At the N12 level, MoNb6 [C2/m] shows a mean atomic volume of 17.3 Å³/atom.

At the WC level, ZnIrSc2 [Fm-3m] shows a mean atomic volume of 17.0 Å³/atom.

At the r2SCAN+rVV10 level, Cs2KLaCl6 [P21/c] shows a mean atomic volume of 35.8 Å³/atom.

According to AM05, TiAu2F6 [P-31m] has a mean atomic volume of 14.3 Å³/atom.

At the DFT-r2SCAN level, Cu3Si [I4/mmm] shows a mean atomic volume of 11.6 Å³/atom.

According to PET-OMat-S (machine-learned potential), Ni3Pt4Pd [I4/mmm] (+1.5% biaxial strain in the (110) plane) has a mean atomic volume of 14.1 Å³/atom.

In experiments on Na2Ta4O11 (R-3c), the volume is 11.92 Å³/atom (293 K, diffraction). According to r2SCAN+U, Na2Ta4O11 [R-3c] has a mean atomic volume of 12.0 Å³/atom.

According to DFT-r2SCAN, HfNi2Cu [I4/mmm] has a mean atomic volume of 13.0 Å³/atom.

According to OFR2, Ca2Sb2O2Se3 [C2/m] has a mean atomic volume of 21.3 Å³/atom.

According to DFT-r2SCAN, ZnCuLa [Pnma] has a mean atomic volume of 20.8 Å³/atom.

According to DFT-r2SCAN, MgPd2Au3 [P-1] has a mean atomic volume of 16.4 Å³/atom.

According to SevenNet-l3i5 (machine-learned potential), Ti6CSe2 [C2/m] (-1.2% biaxial strain in the (001) plane) has a mean atomic volume of 15.2 Å³/atom.

According to DFT-r2SCAN, Ni2RbSe3 [R-3m] has a mean atomic volume of 24.2 Å³/atom.

According to DFT-PBEsol, AgPt [R-3m] (-0.5% biaxial strain in the (0001) plane) has a mean atomic volume of 15.5 Å³/atom.

At the DFT-r2SCAN level, Zn3Ag2Rh [Cmmm] shows a mean atomic volume of 14.8 Å³/atom.

At the r2SCAN+rVV10 level, C11H12Cl4CuN2 [C2/c] shows a mean atomic volume of 11.4 Å³/atom.

According to r2SCAN+rVV10, NbTaCTe2 [P3m1] has a mean atomic volume of 19.8 Å³/atom.

According to DFT-r2SCAN, Hf2Ca3O7 [Ccce] has a mean atomic volume of 13.5 Å³/atom.

At the r2SCAN+U level, K2V3O8 [P4bm] shows a mean atomic volume of 16.0 Å³/atom.

At the HSEsol level, IrGa5Si3O15 [P2_1/m] shows a mean atomic volume of 11.2 Å³/atom.

When unstrained AlWO4 (C2/m) is measured, the volume is 9.78 Å³/atom (diffraction). At the DFT-PBEsol level, AlWO4 [C2/m] (+1% biaxial strain in the (010) plane) shows a mean atomic volume of 10.0 Å³/atom.

According to DFT-r2SCAN, AlCuSiO4 [I-4] has a mean atomic volume of 11.9 Å³/atom.

According to DFT-r2SCAN, CaMgO2 [P4/n] has a mean atomic volume of 12.0 Å³/atom.

According to DFT-PBEsol, Al5Ni3PtCo [I4mm] (-3% biaxial strain in the (001) plane) has a mean atomic volume of 12.0 Å³/atom.